Computed values

formula  symmetry  system  functional  result  measured
MgCN2  R-3m, No. 166  +1% biaxial strain in the (0001) plane  WC  strain energy E_s 0.965 meV per atom; average in-plane stress (tensile positive) 1.661 GPa  -
delafossite AgInO2  -  -  r2SCAN + SOC  energy separation of the spin-split valence bands 0.00 meV; linear-in-k valence-band spin-splitting parameter 0.00 eV Å; conduction-band spin splitting Δ_c 0.00 meV; spin-splitting parameter α of the conduction band 0.00 eV Å  -
Zr2CoRu  P4/mmm, No. 123  -  r2SCAN meta-GGA  Co quadrupolar coupling constant C_Q (absolute value) 6.43 MHz; highest ν_NQR(Co) 1.38 MHz; electric field gradient V_zz at Ru 0.82 ×10²¹ V/m²; asymmetry parameter η of the Ru EFG tensor 0.00; Ru quadrupolar coupling constant C_Q (absolute value) 9.12 MHz; highest ν_NQR(Ru) 2.74 MHz  -
ScAl2N3  Imm2, No. 44  -  HSE06+BSE  n_BSE(589 nm) 2.361  -
Y2Si2O7  Pnma  -  HSE06 hybrid DFT  mean atomic volume 12.8 Å³/atom  Y2Si2O7 (C2/m): volume = 12.91 Å³/atom (100 K, diffraction)
Cr2MnIrN  Pmm2, No. 25  -  r2SCAN meta-GGA  absolute local spin moment on Mn including SOC 2.98 μB  -
SrTaSbO6  P-31c  -  r2SCAN meta-GGA  binding energy E_b of the Frohlich hole polaron 452 meV; binding energy E_b of the Frohlich electron polaron 200 meV  -
HfNiIr  Cmcm, No. 63  -  r2SCAN meta-GGA  asymmetry parameter η of the Hf EFG tensor 0.86; electric field gradient V_zz at Ni -1.32 ×10²¹ V/m²; asymmetry parameter η of the Ni EFG tensor 0.81  -